Compound  Symmetry  System  Method  Remark  Result  measured
IrNi4Fe3  C2/m  -  r2SCAN  -  intraband plasma frequency 4.82 eV; rms Fermi velocity ⟨v_F²⟩^(1/2) 4.46 ×10⁵ m/s; electrical resistivity times electron MFP 11.3 ×10⁻¹⁶ Ω m²; minimum plasma frequency 4.70 eV; highest plasma frequency ωp in any direction 4.94 eV; resistivity scaling figure of merit ρλ for the best axis 10.4 ×10⁻¹⁶ Ω m²  -
MoCuTeO6  P21212  -  r2SCAN+rVV10  -  shear modulus 35.5 GPa; Young's modulus of elasticity 90.3 GPa; negative ratio of transverse to axial strain 0.27; ρ 5.53 g/cm³; bulk modulus under hydrostatic loading 59.8 GPa; universal anisotropy index A^U 1.2  -
cubic Ca3SnO(110) covered by cubic Sc2O3(110)  -  -  r2SCAN+rVV10  -  work of separation (WoS) 1.21 J/m2; shortest distance across the interface 2.19 Å; interface dipole barrier -0.22 eV  -
C24H16F4I2N2  P-1  -  r2SCAN+rVV10  -  shear modulus 7.3 GPa; Young's modulus of elasticity 19.0 GPa; negative ratio of transverse to axial strain 0.31; ρ 2.09 g/cm³; bulk modulus under hydrostatic loading 11.8 GPa; universal anisotropy index A^U 24  -
Ga5MnV  Cmmm  -  r2SCAN  -  nearest-neighbour Mn–Ga distance 2.62 Å; nearest-neighbour V–Ga distance 2.62 Å  -
Ga2NbTi2  P4/mbm  -  r2SCAN  -  mean Bader effective charge QB of Ti 1.20 e; mean Bader effective charge QB of Nb 0.19 e; mean Bader effective charge QB of Ga -1.29 e  -
KNaLiCu3P2  R3m  -  r2SCAN  -  strong-absorption onset (α = 10 μm⁻¹) 1.360 eV; optical constant n at 589 nm 2.793; optical constant n at 193 nm 1.509; optical constant k at λ = 193 nm 1.518  -
Sn2Pd  Pm-3m  neutral palladium-site vacancy (V(Pd)), at the Pd-rich extreme  r2SCAN  -  formation enthalpy 0.68 eV  -
wurtz-stannite CdLi2GeS4  -  at the r2SCAN geometry  G0W0@r2SCAN  -  computed direct band gap 4.09 eV  band gap 3.05 eV (powder, diffuse reflectance)
Mn3Cu3S8  R-3m  -  r2SCAN  -  V/N 16.9 Å^3/atom  -
Sc2Pt2BiSb  P-4m2  -  r2SCAN  -  V/N 22.1 Å^3/atom  -
Ti2CuCo  Imm2  -  EAM (force field)  -  lowest zone-centre optic mode frequency (negative when imaginary) 40.73 cm-1  -
Os2BaO8  C2/m  -  r2SCAN+rVV10  -  mean Bader effective charge QB of Ba 1.75 e; mean Bader effective charge QB of Os 2.60 e; mean Bader effective charge QB of O -0.87 e  -
Zr2P2O  C2/m  -  MACE-MPA-0 (machine-learned potential)  -  lowest zone-centre optic mode frequency (negative when imaginary) 82.56 cm-1  -
Ca4Ag2Ga  R-3m  -  r2SCAN  metallic, and in good metals electrons carry most of the heat  B/G ratio 1.72; longitudinal elastic wave velocity (vl) 3.90 km s⁻¹; transverse elastic wave velocity vt 2.23 km s⁻¹; average sound speed v_avg 2.48 km s⁻¹; Debye temperature θD 243 K; κL,min 0.50 W m-1 K-1  -
Zn2Hf2Mg  P4/mbm  -  r2SCAN  -  V/N 18.5 Å^3/atom  -
glassy Pb0.5Te0.5O1.5  -  -  r2SCAN+rVV10  a learned potential made the glass  minimum thermal conductivity κ_min at 300 K from the Cahill model 0.41 W m-1 K-1; Cahill–Pohl κ_min in the high-temperature limit 0.42 W m-1 K-1; P-wave velocity VP 2.52 km s⁻¹; vT 1.34 km s⁻¹  -
V2CaCs2O7  P21/c  -  r2SCAN  -  EFG tensor eigenvalue Vzz for Ca 1.33 ×10²¹ V/m²; calcium electric field gradient (EFG) asymmetry parameter 0.14; unsigned quadrupole coupling constant (QCC) of Ca 1.31 MHz; highest-frequency Ca NQR line 0.281 MHz  -
Sc6SbSe3  P21/m  -  r2SCAN  -  mean Bader effective charge QB of Sc 1.23 e; mean Bader effective charge QB of Sb -2.16 e; mean Bader effective charge QB of Se -1.74 e  -
9R perovskite BaSiO3  -  -  r2SCAN  -  energy above the convex hull 256 meV atom⁻¹; atomisation energy per atom 6.03 eV atom⁻¹; ρ 5.98 g/cm³  BaSiO3 (monoclinic): density 4.4 g/cm³
SiPN3  Pmn21  -  diffusion Monte Carlo on cohesion (with LDA's fixed nodes, against r2SCAN)  -  diffusion Monte Carlo correction to the cohesive energy 0.04 eV atom⁻¹  -
YAgZn11  C2/m  -  r2SCAN  -  spectral position of the reflectivity minimum 580 nm; R_min at the reflectivity dip 62 %  -
ThScAu2InSn  P-4m2  -  HSE06  -  computed band gap 0.36 eV  -
YSc3O6  P21/m  interstitial O, in the growth that favours it most  r2SCAN with HSE06 band edges  further charges may be stable  defect formation enthalpy with the Fermi energy at midgap 2.74 eV  -